Simulation summary

- cubic perovskite CsHgF3 (Pm-3m), at 2.5 GPa: WC calculated minimum vertical band gap 3.052 eV
- Mg3Bi7 (#166): r2SCAN+rVV10 crystallographic density Dx 7.80 g cm⁻³, signed distance to the hull of all other phases (positive above) 51 meV per atom, cohesive energy per atom 2.43 eV atom⁻¹, density of states at the Fermi level 0.14 per eV per atom
- B2 NiAl(110) surface, 10.2 Å film: DFT-LDA work function Φ 4.88 eV [lab value: work function = 4.8 eV (single crystal, (110) face)]
- Ce2FeAl6 (#225): DFT (r2SCAN) crystallographic density Dx 4.77 g cm⁻³, signed distance to the hull of all other phases (positive above) 37 meV per atom, cohesive energy per atom 4.20 eV atom⁻¹, density of states at the Fermi level 0.72 per eV per atom
- Pb2SnF6 (#8): DFT (r2SCAN) calculated bandgap 3.53 eV
- VTe4I (P-1): r2SCAN+D4 electron density-of-states effective mass 2.81 mₑ, minimum energy separation to the next conduction band for states near the CBM 0.37 eV, smallest principal value of the conduction-band effective mass tensor 0.47 mₑ, effective electron mass mn* in the direction of largest mass 3.48 mₑ, interband spacing to the next-higher band at the electron band edge 0.71 eV, hole density-of-states effective mass 1.09 mₑ
- VMnB2 (P21/m): DFT (r2SCAN) net magnetic moment μ 0.00 Bohr magnetons per atom
- Si, at 4 GPa: PBE0@PBE calculated bandgap 1.66 eV [lab value: Si (adamantine, Fd-3m) at ambient pressure: band gap = 1.12 eV (300 K)]
- SrNb3O6 (#189): r2SCAN, for the best-conducting or the mean polarisation interband onset energy (interband ε₂ = 1, best-conducting or average polarisation) 0.33 eV, energy of the first plasmon for the polarisation of highest conductivity or averaged over polarisations 4.72 eV
- rutile-type RhO2: DFT (PBEsol) (remark: without LO-TO splitting) top zone-centre optical mode 738 cm-1
- Ruddlesden–Popper NaNdTiO4 (#129): DFT (r2SCAN) ε_STH − ε_VBM 1.24 eV, self-trapping energy for holes 0.44 eV
- NbO2(OCN) (P21): rev-vdW-DF2 signed distance to the hull of all other phases (positive above) 155 meV per atom
- U3Si2C2 (#139): DFT (r2SCAN) crystallographic density Dx 11.15 g cm⁻³, signed distance to the hull of all other phases (positive above) -55 meV per atom, cohesive energy per atom 6.23 eV atom⁻¹, density of states at the Fermi level 1.11 per eV per atom
- ScAl2N3 (I-4m2): SevenNet-0 (machine-learned potential) C44 89.09 GPa, polycrystalline Poisson's ratio ν (Hill average) 0.334, aggregate compressional wave velocity VP 9.199 km/s, aggregate shear-wave velocity VS 4.590 km/s, Debye characteristic temperature from elastic data 672.0 K
- Mg2Zr3 (#139): DFT (r2SCAN) crystallographic density Dx 4.67 g cm⁻³, cohesive energy per atom 4.10 eV atom⁻¹, density of states at the Fermi level 0.67 per eV per atom
- Rb2AgPdBr6 (#139): HSEsol maximum on-site magnetic moment 0.39 Bohr magnetons, μ0M 0.02 T